Computed values

Within DFT-r2SCAN, GeB3 (Imma) is found to have an isochoric heat capacity (50 K) of 5.2 J/(mol K), an isochoric heat capacity (100 K) of 16.8 J/(mol K), an isochoric heat capacity (200 K) of 37.6 J/(mol K), an isochoric heat capacity (298 K) of 55.6 J/(mol K), an isochoric heat capacity (600 K) of 83.2 J/(mol K) and an isochoric heat capacity (1000 K) of 93.2 J/(mol K).
La2Pd3ZnAs4 (P-4m2) was studied in DFT-r2SCAN, where its energy above hull equals 84 meV/atom, its cohesive energy equals 4.24 eV/atom, its states at Fermi level equals 0.41 per eV per atom, its unenhanced Sommerfeld coefficient equals 9.6 mJ/(mol K²) and its density equals 8.04 g/cm³.
Nb4AlSiC2 (P-6m2) was studied in DFT-r2SCAN, where its energy above hull equals 76 meV/atom, its cohesive energy equals 6.75 eV/atom, its states at Fermi level equals 0.29 per eV per atom, its unenhanced Sommerfeld coefficient equals 5.52 mJ/(mol K²) and its density equals 6.57 g/cm³.
Within PBEsol+DMFT, CoNi3 (I4/mmm) is found to have an electronic heat capacity coefficient γ of 110.40 mJ/(mol K²).
TaVAl2 (I4/mmm) was studied in DFT-r2SCAN, where its cohesive energy equals 5.22 eV/atom, its states at Fermi level equals 0.46 per eV per atom, its unenhanced Sommerfeld coefficient equals 4.36 mJ/(mol K²), its density equals 7.74 g/cm³ and its formation energy with spin-orbit coupling equals -0.272 eV/atom.
Within DFT-r2SCAN, Ca2Co2GaC (Immm) is found to have an energy above hull of 60 meV/atom, a cohesive energy of 4.22 eV/atom, a states at Fermi level of 0.44 per eV per atom, an unenhanced Sommerfeld coefficient of 6.18 mJ/(mol K²) and a density of 4.35 g/cm³.
Sc4IrPd2Zn (R-3m) was studied in DFT-r2SCAN, where its energy above hull equals 4 meV/atom, its cohesive energy equals 4.96 eV/atom, its states at Fermi level equals 0.54 per eV per atom, its unenhanced Sommerfeld coefficient equals 10.24 mJ/(mol K²), its density equals 7.62 g/cm³ and its formation energy with spin-orbit coupling equals -0.845 eV/atom.
SrNi2As2 (P4/nmm) was studied in DFT-r2SCAN, where its energy above hull equals 27 meV/atom, its cohesive energy equals 4.07 eV/atom, its states at Fermi level equals 0.65 per eV per atom, its unenhanced Sommerfeld coefficient equals 7.60 mJ/(mol K²) and its density equals 6.85 g/cm³. In experiments on SrNi2As2 (I4/mmm), the Sommerfeld coefficient is 8.7 mJ/(mol K²) (from 0.7 to 3 K, from the heat capacity, on a single crystal).